Computed values

According to r²SCAN, Zn3Sn7 [P-1] has a calculated density of 5.92 g/cm3, an E_compound − E_competing phases of 37 meV per atom, a cohesion energy of 2.69 eV/atom and a density of states at the Fermi level of 0.11 per eV per atom.
At the r²SCAN level, BiO3Rb [P3, No. 143] shows an enthalpy of formation of -1.24 eV/atom.
According to r²SCAN+U, BaCoNa2O8V2 [P-3, No. 147] (remark: the magnetic order is undecided) has a maximum local magnetic moment of 2.62 μ_B, a saturation magnetisation μ_0M_s of 0.19 T and a min(E_non-FM) − EFM of 0.0 meV per magnetic atom. Measurements on BaCoNa2O8V2 (P-3m1) find an ordered moment of 2.2 μB (for Co, 0.3 K, neutron powder diffraction).
At the r²SCAN+rVV10 level, BaBi4Cl2O6 [I4/mmm, No. 139] shows a calculated density of 7.80 g/cm3, an E_compound − E_competing phases of 132 meV per atom, a cohesion energy of 4.10 eV/atom and a density of states at the Fermi level of 0.08 per eV per atom.
At the PBE level, NaVCl3 [Pnnm] shows a maximum local magnetic moment of 2.25 μ_B, a saturation magnetisation μ_0M_s of 0.00 T and a min(E_non-FM) − EFM of -228 meV per magnetic atom.
At the WC level, NbRu2Ti [P4/mmm, No. 123] shows a theoretical band gap of 0.00 eV.
According to r²SCAN, La2MgO6Zr [R-3, No. 148] has a calculated density of 6.16 g/cm3, an E_compound − E_competing phases of 24 meV per atom and a cohesion energy of 6.81 eV/atom.
At the r²SCAN+rVV10 level, a tin-on-arsenic substitution (SnAs) in AsCuSiZr [P4/nmm, No. 129] (1 in 8) shows a density of electronic states g(E) within roughly 0.4 eV on either side of the Fermi level of 0.196 states/eV per atom.
At the learned potential, on a structure that it relaxed and DFT didn't level, a (10-10)-oriented C2MoW surface [P-6m2, No. 187] shows a ΔE_N* (MLFF energy and relaxation, not DFT-relaxed) of -1.28 eV.
At the PBEsol level, Al2HgS4 [Fd-3m, No. 227] shows a calculated density of 4.686 g/cm3, a mean nearest-neighbour (NN) spacing of 2.435 Å, a lattice constant a of 10.28 Å and an average nearest-neighbor distance at the 4-coordinate Hg site of 2.490 Å. In experiments on it, the density is 4.68 g/cm³ (spinel, metastable high-pressure phase, X-ray density) and a = 10.28 Å (spinel, metastable high-pressure phase).
According to LDA, GaIn3P4 [P-43m, No. 215] has a harmonic mean of the directional hole effective masses of 0.150 m₀ and a ΔE_mix vs. F-43m InP and F-43m GaP of 16.03 meV per atom.
According to HSE06, I2Tl [P-1, No. 2] has a theoretical Eg^dir of 1.60 eV.
At the r²SCAN+rVV10 level, BrClPb [P4/nmm, No. 129] shows an average volume per atom of 30.4 Å³/atom.
According to r²SCAN+rVV10, the (110) surface of LaNiSi [I41md] (no spin) has an E_vac − EF of 3.43 eV.
According to r²SCAN, FLi [P63/mmc, No. 194] has an average volume per atom of 8.0 Å³/atom. Experimentally, FLi (Fm-3m) has a volume of 8.17 Å³/atom (diffraction).
According to PBE, N2NbTi [R3m, No. 160] has an enthalpy of formation of -1.06 eV/atom.
According to r²SCAN, IrNSr3 [Pnma, No. 62] has an average volume per atom of 25.0 Å³/atom.
According to PBEsol, BiNa2NbO6 [R3, No. 146] has a static dielectric constant of 66.1.
According to r²SCAN+U, Mg3MnO4 [I4/mmm, No. 139] has a calculated density of 4.06 g/cm3 and an E_compound − E_competing phases of 24 meV per atom.
At the r²SCAN level, PbCl2-type BaCl2 shows a static dielectric constant of 9.8. In the lab, BaCl2 (Pnma) shows a static permittivity of 11.4 (293 K, anhydrous).
At the r²SCAN level, Ba2TiO4 [Fmm2] shows a magnetic moment per atom of 0.00 μ_B/atom.
According to WC, AlBAs2 [P-4m2] (remark: doubtful: it includes the strain energy of another functional's geometry) has a ΔE_mix vs. F-43m AlAs and F-43m BAs of 218.7 meV per atom.
At the r²SCAN level, Al3B6V8 [Cmmm, No. 65] shows a magnetic moment per atom of 0.00 μ_B/atom.
At the MACE-MPA-0 (machine-learned potential) level, B2 OsTi [Pm-3m, No. 221] shows an average volume per atom of 14.8 Å³/atom. Experimentally, it has a volume of 14.61 Å³/atom (diffraction).